First-principles data

Sc₄N₃ (R3̄m)
functional: DFT-r2SCAN
volumetric mass density: 3.94 g/cm³
energy relative to competing phases: 12 meV per atom
cohesion energy: 6.23 eV per atom
density of states at the Fermi level: 0.25 per eV per atom

lead metagermanate (PbGeO₃) (R3̄)
functional: DFT-r2SCAN
volumetric mass density: 6.76 g/cm³
energy relative to competing phases: -19 meV per atom
cohesion energy: 4.69 eV per atom
observed: PbGeO3 (phase not stated): density = 6.54 g/cm³ (single crystal)

SrCa(O2)2 (C2/m)
functional: DFT-r2SCAN
volumetric mass density: 4.09 g/cm³
energy relative to competing phases: 48 meV per atom
cohesion energy: 4.60 eV per atom

a-Al₂₄P₉Si₂.₉O₆₄.₂
functional: r²SCAN+rVV10
remark: a learned potential made the glass
gravimetric density: 2.763 g/cm³
E-modulus: 101.252 GPa
mean coordination of the cations: 4.257
average nearest-neighbor bond length: 1.714 angstrom
energy of formation: -2.949 eV per atom

amorphous Ta65La17Hf10Bi8 oxide
functional: r²SCAN+rVV10
remark: a learned potential made the glass
gravimetric density: 7.782 g/cm³
E-modulus: 84.338 GPa
mean coordination of the cations: 6.027
average nearest-neighbor bond length: 2.128 angstrom
energy of formation: -3.133 eV per atom

CrRe₃C₂ (P6̄m2), spin-unpolarized
functional: DFT-r2SCAN
volumetric mass density: 15.96 g/cm³
cohesion energy: 6.91 eV per atom
density of states at the Fermi level: 0.353 per eV per atom

WPt₃ (I4/mmm)
functional: DFT-r2SCAN
volumetric mass density: 21.02 g/cm³
energy relative to competing phases: 54 meV per atom
cohesion energy: 6.50 eV per atom
density of states at the Fermi level: 0.67 per eV per atom

Ge5Se4S (Pnma)
functional: r²SCAN+rVV10
volumetric mass density: 5.11 g/cm³
energy relative to competing phases: 18 meV per atom
cohesion energy: 3.65 eV per atom

silver aluminum telluride (AgAlTe₂) (Ibam)
functional: r²SCAN+rVV10
volumetric mass density: 5.59 g/cm³
energy relative to competing phases: 43 meV per atom
cohesion energy: 3.34 eV per atom

ScMn6Ga2Ge4 (P-6m2)
functional: DFT-r2SCAN
volumetric mass density: 6.90 g/cm³
energy relative to competing phases: 43 meV per atom
cohesion energy: 3.70 eV per atom
density of states at the Fermi level: 0.55 per eV per atom

Nb₁₀ReNi (I4/mmm)
functional: DFT-r2SCAN
volumetric mass density: 9.485 g/cm³
mean nearest-neighbour distance: 2.793 angstrom
cell parameter a: 4.590 angstrom
lattice constant c: 19.51 angstrom
average nearest-neighbor distance at the 8-coordinate Ni site: 2.758 angstrom

Fe2TaSi (Fm-3m)
functional: r²SCAN+rVV10
volumetric mass density: 10.82 g/cm³
energy relative to competing phases: 99 meV per atom
cohesion energy: 6.06 eV per atom
density of states at the Fermi level: 0.26 per eV per atom

YCoIn5 (P4/mmm)
functional: DFT-r2SCAN
volumetric mass density: 7.78 g/cm³
energy relative to competing phases: 1 meV per atom
cohesion energy: 3.28 eV per atom
density of states at the Fermi level: 0.32 per eV per atom

amorphous Hf57Ti23Mg20 oxide
functional: r²SCAN+rVV10
remark: a learned potential made the glass
specific mass: 7.29 g/cm³

amorphous Si88Zr12 oxynitride with 72% N
functional: r²SCAN+rVV10
remark: a learned potential made the glass
specific mass: 3.26 g/cm³

BaAg₂SiTe₂SSe (Cm)
functional: DFT-r2SCAN
volumetric mass density: 5.442 g/cm³
mean nearest-neighbour distance: 2.553 angstrom
cell parameter a: 8.550 angstrom
lattice parameter b: 10.69 angstrom
lattice constant c: 6.538 angstrom
conventional-cell β: 130.3 degrees

Pd (Fm-3m)
functional: DFT-PBEsol
volumetric mass density: 12.16 g/cm³
mean nearest-neighbour distance: 2.739 angstrom
cell parameter a: 3.873 angstrom
average nearest-neighbor distance at the 12-coordinate Pd site: 2.739 angstrom
observed: density = 12 g/cm³ (cubic, 293 K), a = 3.891 Å

α-nickel molybdate (C2/m)
functional: r²SCAN+U
volumetric mass density: 4.92 g/cm³
energy relative to competing phases: -61 meV per atom

Ba₄SbAsO (I4mm)
functional: r²SCAN+rVV10
volumetric mass density: 5.24 g/cm³
energy relative to competing phases: -5 meV per atom
cohesion energy: 4.33 eV per atom

GaCr₄S₈ (F4̄3m)
functional: DFT-r2SCAN
volumetric mass density: 3.68 g/cm³

YBi3Ge3Se9S3 (R3c)
functional: DFT-r2SCAN
volumetric mass density: 5.97 g/cm³
energy relative to competing phases: 63 meV per atom
cohesion energy: 3.44 eV per atom

c-indium oxide
functional: DFT-r2SCAN
volumetric mass density: 7.04 g/cm³
energy relative to competing phases: -519 meV per atom
cohesion energy: 4.51 eV per atom
observed: density = 7.179 g/cm³ (D5_3), cohesive energy = 4.4626 eV per atom (cubic, 0 K)

Cd9Li (Pmmm)
functional: DFT-PBEsol
volumetric mass density: 8.330 g/cm³
mean nearest-neighbour distance: 2.979 angstrom
cell parameter a: 3.090 angstrom
lattice parameter b: 4.350 angstrom
lattice constant c: 15.11 angstrom
average nearest-neighbor distance at the 12-coordinate Cd site: 3.067 angstrom

Rb₂VPN₄ (F4̄3m)
functional: DFT-r2SCAN
volumetric mass density: 4.18 g/cm³
energy relative to competing phases: -43 meV per atom
cohesion energy: 4.44 eV per atom